α-quartz GeO2: theory against experiment

### Lattice constant c
| source | value | notes |
|---|---|---|
| vdW-DF-cx | 5.694 Å | calculated |
| DFT (LDA) | 5.626 Å | calculated |
| MS2 | 5.683 Å | calculated |
| r2SCAN+D4 | 5.656 Å | calculated |
| DFT-r2SCAN | 5.676 Å | calculated |
| HSE06+D3 | 5.651 Å | calculated |
| rVV10 | 5.75 Å | calculated |
| DFT-PBE | 5.768 Å | calculated |
| r2SCAN0 | 5.641 Å | calculated |
| optB86b-vdW | 5.704 Å | calculated |
| DFT-PBEsol | 5.691 Å | calculated |
| DFT-HSE06 | 5.699 Å | calculated |
| PBE0 | 5.698 Å | calculated |
| BLYP | 5.822 Å | calculated |
| expt. | 5.684 Å | trigonal, C8 type |

### C12
| source | value | notes |
|---|---|---|
| MACE-MPA-0 (machine-learned potential) | 23.03 GPa | calculated |
| PET-OMat-S (machine-learned potential) | 19.02 GPa | calculated |
| DFT-PBE | 20.56 GPa | calculated |
| WC | 28.48 GPa | calculated |
| rigid-ion Morse (force field) | -11.46 GPa | calculated |
| DFT-PBEsol | 22.03 GPa | calculated |
| PET-MAD-S 1.6 (machine-learned potential) | 22.44 GPa | calculated |
| PBE+D3(BJ) | 24.08 GPa | calculated |
| DFT-r2SCAN | 23.8 GPa | calculated |
| expt. | 25.1 GPa | single crystal, Brillouin scattering |

### Longitudinal speed of sound
| source | value | notes |
|---|---|---|
| PBE+D3(BJ) | 4.339 km/s | calculated |
| DFT-PBE | 4.239 km/s | calculated |
| WC | 3.95 km/s | calculated |
| DFT-r2SCAN | 4.27 km/s | calculated |
| PET-OMat-S (machine-learned potential) | 4.295 km/s | calculated |
| PET-MAD-S 1.6 (machine-learned potential) | 4.176 km/s | calculated |
| MACE-MPA-0 (machine-learned potential) | 4.342 km/s | calculated |
| DFT-PBEsol | 4.059 km/s | calculated |
| rigid-ion Morse (force field) | 3.306 km/s | calculated |
| expt. | 4.1 km/s | α-quartz, polycrystal |

### Band gap
| source | value | notes |
|---|---|---|
| GW (G₀W₀@PBE) | 5.70 eV | calculated |
| HSE06+D3 | 5.57 eV | calculated |
| MN12-SX | 5.23 eV | calculated |
| GW (G₀W₀@r2SCAN) | 6.51 eV | calculated |
| PBEsol0 | 6.01 eV | calculated |
| optB88-vdW | 3.21 eV | calculated |
| SG4 | 3.45 eV | calculated |
| DD-r2SCANH | 7.45 eV | calculated |
| TPSS | 3.40 eV | calculated |
| DFT (LDA) | 3.42 eV | calculated |
| HISS | 6.62 eV | calculated |
| mBJ | 5.87 eV | calculated |
| PBE0 | 6.08 eV | calculated |
| DFT-PBE | 3.22 eV | calculated |
| expt. | 6.6 eV | hexagonal, quartz type |

### Heat capacity at 300 K
| source | value | notes |
|---|---|---|
| DFT-r2SCAN | 52.5 J/(K mol GeO2) | calculated |
| expt. | 52.09 J/(mol K) | heat capacity, trigonal, C8 type, 298 K |
| expt. | 52.1 J/(mol K) | heat capacity, hexagonal |
| expt. | 12.412 cal/(mol K) | heat capacity, hexagonal, 298 K |
| expt. | 52.13 J/(mol K) | heat capacity, hexagonal, 298 K |

### C13
| source | value | notes |
|---|---|---|
| PET-OMat-S (machine-learned potential) | 23.63 GPa | calculated |
| WC | 27.25 GPa | calculated |
| DFT-PBE | 23.9 GPa | calculated |
| PBE+D3(BJ) | 28.02 GPa | calculated |
| DFT-r2SCAN | 25.3 GPa | calculated |
| rigid-ion Morse (force field) | -6.59 GPa | calculated |
| MACE-MPA-0 (machine-learned potential) | 26.75 GPa | calculated |
| PET-MAD-S 1.6 (machine-learned potential) | 23.65 GPa | calculated |
| DFT-PBEsol | 23.28 GPa | calculated |
| expt. | 32 GPa | single crystal, Brillouin scattering |